Computed values

CaPdScO$_{4}$ [C2/c, #15] was studied in DFT (r2SCAN), where its nearest neighbours (Pd–O) equals 2.03 Å, its nearest neighbours (Sc–O) equals 2.12 Å and its nearest neighbours (Ca–O) equals 2.27 Å. Within r2SCAN+rVV10, C$_{10}$H$_{12}$CdN$_{10}$O$_{4}$S$_{2}$ [P2$_{1}$/c, #14] is found to have a formation energy of -0.2 eV per atom. Within r2SCAN with spin–orbit coupling, ordered In$_{0.5}$Al$_{0.5}$Sb [I-42d, #122] (remark: The undoped crystal's own electrons and holes change the coefficient by 10 μV/K or more up to 10¹⁸ per cm³ at 900 K, and the second set's often at heavier doping and lower temperature too. Those values hang on the gap, and on giving electrons and holes the same relaxation time. r2SCAN usually makes a gap too narrow. HSE06 gives these bands a gap of 1.15 eV) is found to have a undoped conductivity over relaxation time (a, 600 K) of 0.00065 ×10¹⁸ per Ω m s, a undoped conductivity over relaxation time (a, 900 K) of 0.028 ×10¹⁸ per Ω m s, a undoped conductivity over relaxation time (c, 600 K) of 0.00060 ×10¹⁸ per Ω m s and a undoped conductivity over relaxation time (c, 900 K) of 0.025 ×10¹⁸ per Ω m s. CaMg2Al2N4 [Cm] (at 300 K) was studied in DFT (r2SCAN), where its frequency below which heat is carried (50%) equals 107 cm-1 and its frequency below which heat is carried (90%) equals 335 cm-1. LiMgBN2 [I-4m2] was studied in DFT (r2SCAN), where its electron effective mass equals 0.48 electron masses. BaLaPd$_{4}$Sn$_{2}$ [P-6m2, #187] was studied in DFT (r2SCAN), where its mean interband ε2 from 800 to 2500 nm equals 15. MgTiIrPt [I-4m2, #119] was studied in DFT (r2SCAN), where its wavelength (dip in reflectance) equals 470 nm and its reflectance (dip in reflectance) equals 50 %. Within DFT (r2SCAN), CuNbO3 [P21/c] (-0.8% biaxial strain in the (100) plane) is found to have a theoretical band gap of 0.8 eV. In the lab, unstrained CuNbO3 (C2/m) shows a band gap of 2.0 eV. Within DFT (r2SCAN), KRbInCuCl$_{6}$ [R-3m, #166] (SL with (m, n) = (2, 2)) is found to have a formation energy of -1.6 eV per atom. LaCoN$_{3}$ [P-1, #2] was studied in hybrid DFT (HSE06), where its theoretical band gap equals 1.6 eV. Within hybrid DFT (HSE06), Nb$_{3}$Al$_{2}$ [P4/mbm, #127] is found to have a lowest optical phonon at the zone centre (negative if imaginary) of 110.4 cm⁻¹. HfRh$_{4}$Zn$_{2}$Sn [P4/mmm, #123] was studied in DFT (r2SCAN), where its nearest neighbours (Rh–Sn) equals 2.68 Å, its nearest neighbours (Rh–Zn) equals 2.68 Å and its nearest neighbours (Hf–Rh) equals 2.71 Å. Within DFT (r2SCAN), ZrRh$_{6}$Ge$_{4}$ [P-6m2, #187] is found to have a phonon-limited resistivity at 300 K along the best direction in r2SCAN, with any correction for spin-orbit coupling of 34.15 μΩ cm. Within AM05, Cs$_{2}$SiH$_{6}$ [Fm-3m, #225] is found to have a hole mass (harmonic mean over directions) of 1.832 m_e, a shear modulus (Hill average) of 8.97 GPa, a Young's modulus (Hill average) of 22.47 GPa, an elastic constant C11 of 27.83 GPa and an elastic constant C12 of 8.84 GPa. Within r2SCAN with spin–orbit coupling, electrons as charge carriers in ordoñezite (zinc antimonate) is found to have a highest power factor over relaxation time (300 K) of 2.1 ×10¹⁰ W/(m K² s), a highest power factor over relaxation time (600 K) of 5.7 ×10¹⁰ W/(m K² s) and a highest power factor over relaxation time (900 K) of 10 ×10¹⁰ W/(m K² s). Within r2SCAN+U, CaCu$_{3}$Ni$_{4}$O$_{12}$ [Im-3, #204] is found to have a reflectance (450 nm) of 36 %, a reflectance (550 nm) of 29 %, a reflectance (633 nm) of 36 % and a reflectance (650 nm) of 37 %. BaFe2Nb4O14 [P-1] was studied in r2SCAN+U, where its elastic constant (C45) equals -0.1 GPa, its elastic constant (C46) equals -1.1 GPa and its elastic constant (C56) equals 6.5 GPa. SnSi$_{8}$C [R3m, #160] (at 9 GPa) was studied in DFT (r2SCAN), where its volume equals 18 Å³ per atom. FeCo$_{2}$PdN [P4/mmm, #123] was studied in DFT-PBEsol, where its elastic constant C13 equals 140.8 GPa, its elastic constant C33 equals 400.1 GPa, its elastic constant C44 equals 90.09 GPa, its largest spin moment on one atom equals 2.508 μB, its Poisson's ratio (Hill average) equals 0.299 and its longitudinal speed of sound in a polycrystal equals 6.454 km/s. double perovskite La$_{2}$MnTiO$_{6}$ was studied in r2SCAN+U, where its vibrational free energy (50 K) equals 56 meV/atom, its vibrational free energy (100 K) equals 54 meV/atom, its vibrational free energy (200 K) equals 43 meV/atom, its vibrational free energy (298 K) equals 24 meV/atom, its vibrational free energy (600 K) equals -73 meV/atom and its vibrational free energy (1000 K) equals -258 meV/atom. Na$_{2}$RuNbO$_{6}$ [P2$_{1}$/c, #14] was studied in DFT (r2SCAN), where its states at the Fermi level equals 0.027 per eV per atom. Within DFT (r2SCAN), YHf$_{2}$F$_{11}$ [Ibam, #72] (at 300 kelvin) is found to have a frequency below which heat is carried in 100 nm grains (50%) of 73 cm-1 and a frequency below which heat is carried in 100 nm grains (90%) of 257 cm-1. Within hybrid DFT (HSE06), alpha-strontium metasilicate [C2/c, #15] is found to have a theoretical band gap of 6.4 eV. C$_{10}$H$_{14}$Cl$_{2}$F$_{5}$N$_{3}$Ti [C2/c, #15] was studied in hybrid DFT (HSE06), where its theoretical band gap equals 3.3 eV.